First-principles data

monoclinic Np2Fr2O7 in C2/m
functional: DFT-r2SCAN
distance to the convex hull: 0.0 meV/atom
calculated density: 7.75 g cm⁻³
formation energy per atom including spin-orbit coupling: -2.842 eV per atom

film of SrCO3(100) on Cr2O3(0001)
functional: r2SCAN+rVV10 with HSE06 band edges
valence band offset (SrCO3 relative to Cr2O3): -1.20 eV
conduction band offset (SrCO3 relative to Cr2O3): 0.65 eV

orthorhombic GeTe
functional: r2SCAN+rVV10
remark: doubtful: a label or description may not fit the structure that was computed; without LO-TO splitting
maximum zone-center phonon frequency (no LO-TO splitting): 155 cm^-1
measured: GeTe (rhombohedral ferroelectric, R3m): highest zone-centre phonon 127 cm⁻¹ (Raman scattering)

hexagonal Co5Mo(10-10) surface in P-62m, 15.1 Å thick film
functional: DFT-HSE06
remark: doubtful
work function φ: 4.5 eV

orthorhombic Al9Cu2Ba3 in Immm
functional: DFT-r2SCAN
optical reflectivity R at 450 nm: 61 %
optical reflectivity R at 550 nm: 59 %
optical reflectivity R at 633 nm: 57 %
optical reflectivity R at 650 nm: 57 %

trigonal VRh11O18 in P3, gap: own, wavelength: 365, period: 100, width: 30, height: 150
functional: r2SCAN+U, with independent particles
n (film, λ = 365 nm): 2.54
extinction coefficient κ of the film at a wavelength of 365 nm: 2.32

tetragonal SnCo13La6 in I4/mcm, 119Sn nuclear gamma resonance (NGR) spectrum
functional: DFT-r2SCAN
isomer shift at Sn nuclei (CaSnO3 or SnO2 standard): 1.82 mm/s
quadrupolar splitting for Sn: 0.08 mm/s
Vzz(Sn): -1.02 ×10²¹ V/m²
Sn quadrupolar asymmetry parameter ηQ: 0.00

orthorhombic Y2TeSe2 in Immm, point defect V_Te, in the growth regime where the defect forms most readily
functional: r2SCAN+rVV10 with HSE06 band edges
remark: further charges may be stable
formation energy at the VBM for charge state +2: -0.59 eV
formation energy at the VBM for charge state +1: 0.89 eV
formation energy at the VBM for charge state 0: 2.98 eV

orthorhombic Ga5N3S3 in Pmm2
functional: r2SCAN+rVV10
total magnetic moment per atom: 0.0 μ_B/atom

tetragonal TaLi4O5 in I4/m
functional: DFT-HSE06
max. abs. magnetic moment per O atom (within atomic spheres): 0.25 μB

tetragonal Ti2Pu2O5S2 in I4/mmm
functional: DFT-r2SCAN
opaque-surface solar absorptance α_sol: 78 %
daylight transmission at 10 nm thickness: 80 %
width of the hyperbolic region: 0.00 eV
mean ε2 over 800–2500 nm (interband only, no Drude term): 7.1

tetragonal Pd14NbZr in P4/mmm
functional: DFT-r2SCAN
zirconium 4d occupation number per atom: 2.7
centroid of the occupied Zr 4d PDOS (EF = 0): -3.24 eV
niobium 4d occupation number per atom: 3.9
centroid of the occupied Nb 4d PDOS (EF = 0): -3.24 eV
palladium 4d occupation number per atom: 9.3
centroid of the occupied Pd 4d PDOS (EF = 0): -2.73 eV

rhombohedral CrAuF6 in R-3
functional: r2SCAN+U
B/G: 1.70
longitudinal speed of sound: 3.74 km s⁻¹
shear sound velocity: 2.15 km s⁻¹
Debye sound velocity vD: 2.39 km s⁻¹
characteristic Debye temperature Θ: 306 K
lower limit of lattice thermal conductivity: 0.83 W/(m·K)

rhombohedral ScLa3Rb4Se8 in R-3m
functional: r2SCAN+rVV10
me* (∥ ab): 0.65 m0
electron effective mass along c: 1.2 m0

trigonal IrGaLaO6 in P-31c, T = 600 K
functional: DFT-r2SCAN
third- to second-order force ratio F3/F2 in percent at classical thermal displacements: 21
percentage of the inverse lifetime of heat-carrying phonons due to four-phonon collisions: 10
percentage contribution of tunneling to thermal conductivity: 23

triclinic C6H14Cr3N2O10 in P-1
functional: r2SCAN+U+rVV10
average volume of nitrogen atoms by Bader partitioning: 8.7 Å^3
average volume of hydrogen atoms by Bader partitioning: 4.7 Å^3
average volume of chromium atoms by Bader partitioning: 7.3 Å^3
average volume of carbon atoms by Bader partitioning: 7.6 Å^3
average volume of oxygen atoms by Bader partitioning: 16.9 Å^3

TiCo6Ge6 in P6/mmm
functional: DFT-r2SCAN
incompressibility: 191 GPa

rhombohedral MnCN2 in R-3m, T = 300 K
functional: DFT-r2SCAN
lattice heat conductivity: 9.4 W/(m·K)
isotopically pure lattice thermal conductivity: 9.4 W/(m·K)
polycrystalline lattice thermal conductivity (100 nm grain size): 7.0 W/(m·K)
lattice component of thermal diffusivity: 3.8 mm²/s
volumetric specific heat at constant volume: 2.50 MJ/(m³ K)
heat-capacity-weighted anharmonic linewidth-to-frequency ratio in percent: 2.5

trigonal WSnMnO6 in P-31c
functional: r2SCAN+U
Vzz(Mn): 1.05 ×10²¹ V/m²
Mn quadrupolar asymmetry parameter ηQ: 0.00
Mn quadrupolar coupling constant CQ (absolute value): 8.35 MHz
highest NQR transition frequency for Mn: 2.50 MHz
Vzz(Sn): 4.34 ×10²¹ V/m²
Sn quadrupolar asymmetry parameter ηQ: 0.00

Sc4Rh3 in R-3m
functional: DFT-r2SCAN
CIE L*: 77
CIELAB a*: -2
b*: 15
C*ab: 15

PtZnSn in Pnma
functional: DFT-r2SCAN
Bader partial charge averaged over Pt sites: -1.29 e
Bader partial charge averaged over Zn sites: 0.53 e
Bader partial charge averaged over Sn sites: 0.76 e

trigonal V2TiMo3C6 in P3m1
functional: DFT-r2SCAN
near-Fermi-level density of states (DOS, window half-width ≈ 0.4 eV): 0.522 states/eV per atom

film of cubic CdS(100) on BaSnO3(100), lattice match 2
functional: r2SCAN+rVV10 with HSE06 band edges
valence band offset (CdS relative to BaSnO3): 0.944 eV
conduction band offset (CdS relative to BaSnO3): 0.470 eV

tetragonal Sn3ZnSr in I4mm
functional: DFT-r2SCAN
g(EF): 0.35 per eV per atom

hexagonal Cm(OH)3 in P6_3/m
functional: r2SCAN shifted to the HSE06 gap
n∞: 1.80
ε∞: 3.25
n at 589 nm: 1.83
optical birefringence (λ → ∞): 0.022
Δn at 589 nm: 0.026
constringence: 54

BaMgAg2Al in I-4m2
functional: DFT-HSE06
wavenumber of the lowest-lying optical phonon at the Brillouin zone centre (negative if imaginary): 76.13 cm^-1

triclinic Ge4SeS3 in P-1, point defect S_Ge, Wyckoff position 2i (0.24, 0.86, 0.37)
functional: r2SCAN+rVV10 with HSE06 band edges
(0/−2) charge transition level above the VBM: 0.64 eV
(0/−2) charge transition level below the CBM: 0.99 eV

tetragonal Pt2Ni9Fe in P4/mmm
functional: DFT-r2SCAN
ΔEf: -0.1 eV per atom

triclinic PdAgF6 in P-1
functional: DFT-r2SCAN
electron effective mass at 28° from the normal to the ac plane: 8.4 m0
effective mass of electrons at an angle of 39° to the crystallographic c axis: 12 m0
conduction-band effective mass 40° off the bc-plane normal: 18 m0

Ni6CuGa in P4/mmm
functional: DFT-r2SCAN
V/N: 11 Å³/atom

orthorhombic Pd3S in Cmcm
functional: DFT-r2SCAN
1D u_rms(Pd) at 0 K: 0.040 angstrom
1D u_rms(S) at 0 K: 0.047 angstrom

Cr/AlGaSb2(001)
functional: DFT-r2SCAN
interface energy per unit area: 1.50 J m-2